Pt3Sr7 in P63mc was studied in DFT-r2SCAN, where its shear modulus equals 10 GPa and its E equals 28 GPa.
Measurements on Si (Fd-3m) find a volume of 20.02 Å³/atom (diffraction). simple hexagonal Si in P6/mmm (initial space group P6/mmm) was studied in r2SCAN+D4, where its mean atomic volume equals 14.8 A^3/atom.
Within Meep, on r2SCAN, InY2Ge2 in P4/mbm is found to have a wire-grid polarisation extinction ratio for 193 nm light of 14.9 dB and a wire-grid transmission for the passed polarisation at 193 nm of 29 %.
Within r2SCAN+rVV10, NaC6O2Br4 in P21/c is found to have an electron band mass of 5.10 mₑ.
Within r2SCAN + spin-orbit coupling, p-type transport in RbZn2BO3Cl2 in R32 is found to have a thermoelectric power (TEP) at 600 K with doping of 1e+18 per cubic centimetre of 732 uV/K, a thermoelectric power (TEP) at 600 K with doping of 1e+19 per cubic centimetre of 534 uV/K, a thermoelectric power (TEP) at 600 K with doping of 1e+20 per cubic centimetre of 336 uV/K and a thermoelectric power (TEP) at 600 K with doping of 1e+21 per cubic centimetre of 139 uV/K.
Pd2VMg in P4/mmm was studied in WC, where its density of states within about 0.2 eV of the Fermi energy equals 0.747 states/eV per atom.
Within DFT-HSE06, a random alloy of CuAlTe0.5S1.5 in I-42d is found to have a computed energy gap including spin-orbit interaction of 2.32 eV.
MnCaTe2 in P-3m1 was studied in r2SCAN+rVV10, where its absolute value of the nuclear quadrupole coupling constant of manganese equals 2.47 MHz, its maximum manganese nuclear quadrupole resonance (NQR) frequency equals 0.739 MHz, its Te-site Vzz equals -0.49 ×10²¹ V/m² and its asymmetry parameter η of the Te EFG tensor equals 0.92.
Sc2MgO4 in Imma was studied in a fit to the RPA's screening (on r2SCAN's bands), where its screening wavenumber equals 1.42 Å⁻¹.
Within DFT-r2SCAN, YHfIrO6 in P-31c is found to have an electron band mass of 5.30 mₑ.
In experiments on CuSiO3·H2O (R-3), a = 14.61, c = 7.8 Å (dioptase (phenacite type)). Within optB86b-vdW, CuSiO3·H2O dioptase is found to have a unit-cell parameter a of 14.643 Å and a c lattice constant of 7.790 Å.
Within DFT-r2SCAN, Ga4Ni5Sr2 in Fmmm is found to have an electronic density of states at the Fermi level N(EF) of 0.52 per eV per atom.
Within r2SCAN+U+rVV10, Cu3Se2O6F2 in C2/m is found to have a bipolar energy splitting of 0.00 eV.
Within rVV10, GaIn2TeSe2 in P3m1 (+0.8% axial strain in the [11-20] direction) (remark: without LO-TO splitting) is found to have a highest optical phonon frequency at Γ of 238 cm-1.
Within r2SCAN+rVV10, C14H12Cl6Si2 in P-1 is found to have a distance between the nearest carbon and hydrogen atoms of 1.08 Å, a nearest-neighbour spacing d(C–C) of 1.39 Å, a distance between the nearest silicon and carbon atoms of 1.88 Å and a distance between the nearest silicon and chlorine atoms of 2.04 Å.
Within DFT-PBEsol, Si3GeSn2 in P3m1 (-0.75% (0001) biaxial strain) is found to have a density of states within about 0.2 eV of the Fermi energy of 0.026 states/eV per atom, a ΔE vs. the undeformed cell of 1.310 meV per atom and a ⟨σ∥⟩ (tension positive) of -1.130 GPa.
Within r2SCAN+rVV10, Ca5Si2As2 in Cmce is found to have a per-atom electron population of the occupied Si(3p) states of 3.7, a band center ε_3p − E_VBM of occupied Si states of -1.98 eV, a per-atom electron population of the occupied As(4s) states of 1.8, a band center ε_4s − E_VBM of occupied As states of -9.76 eV, a per-atom electron population of the occupied As(4p) states of 4.9 and a band center ε_4p − E_VBM of occupied As states of -1.62 eV.
Ba vacancy in BaNiO2 in Cmcm (in the growth that favours it most) was studied in r2SCAN with HSE06 band edges (remark: further charges may be stable), where its defect formation energy at mid-gap equals 0.40 eV.
Within DFT-HSE06, B2N2Se in P2 is found to have a computed smallest valence-to-conduction band separation at the same k-point of 2.45 eV.
Sr2MnB2O6 in R-3m was studied in r2SCAN+U, where its electron band mass equals 0.51 mₑ.
AsNO in I212121 (cell parameters taken from PNO) was studied in DFT-r2SCAN, where its mean nearest-neighbour (NN) spacing equals 1.732 Å and its average As-site bond length (4 nearest neighbors) equals 1.735 Å.
CuY3 in Pnma was studied in DFT-r2SCAN, where its per-atom electron population of the occupied Y(4d) states equals 2.1, its DOS-weighted average of E − EF over occupied Y 4d states equals -1.16 eV, its per-atom electron population of the occupied Cu(3d) states equals 9.7 and its DOS-weighted average of E − EF over occupied Cu 3d states equals -3.40 eV.
Within DD-RSH-CAM, Te on Sb's site in BaSb2Se4 in P21/c (site 4e at 0.01 0.51 0.36) is found to have a trap level Et − Ev (+/-) of 1.00 eV and a trap depth Ec − Et (+/-) of 0.73 eV.
Within r2SCAN shifted to the HSE06 gap, LiPrS2O8 in P21/c is found to have a refractive index extrapolated to infinite wavelength of 1.63, a clamped-ion dielectric permittivity ε(∞) of 2.66, a refractive index at 589 nm of 1.65, a birefringence Δn at long wavelengths of 0.019, a birefringence at a wavelength of 589 nm of 0.021 and an Abbe value of 70.